Simulation summary

compound  space group  system  functional  V/N [Å3/atom]  experiment
In$_2$Ga$_2$PSb$_3$  P3m1  under 6 GPa  OFR2  26.5  -
RbLiRhCl$_6$  C2  -  r2SCAN+rVV10  26.5  -
CuAgB$_2$S$_4$  I$\bar{4}$  -  r2SCAN+D4  15.0  -
La2Pd2Cu  Cmmm  -  GGA-PBEsol  22.3  -
Pd3Pt3Ag2  C2/m  -  GGA-PBEsol  15.1  -
Y$_2$ScGa  P4/mmm  -  r2SCAN meta-GGA  26.4  -
Ba2CaWO6  C2/m  -  r2SCAN meta-GGA  14.9  Ba2CaWO6 (I4/m): volume = 14.76 Å³/atom (diffraction)
Eu$_3$Al$_2$P$_4$  C2/c  -  r2SCAN meta-GGA  23.5  -
monteponite (cadmium(II) oxide)  -  -  PET-OMAD-S (machine-learned potential)  13.0  volume = 12.94 Å³/atom (diffraction)
Cu$_3$(PO$_4$)F$_3$  R3  -  r2SCAN meta-GGA  14.3  -
BaYPt2  Amm2  -  r2SCAN meta-GGA  26.5  -
Na$_2$HgSe$_2$  I4/mmm  under biaxial strain of +0.8% in the (001) plane  PET-OMat-S (machine-learned potential)  31.1  -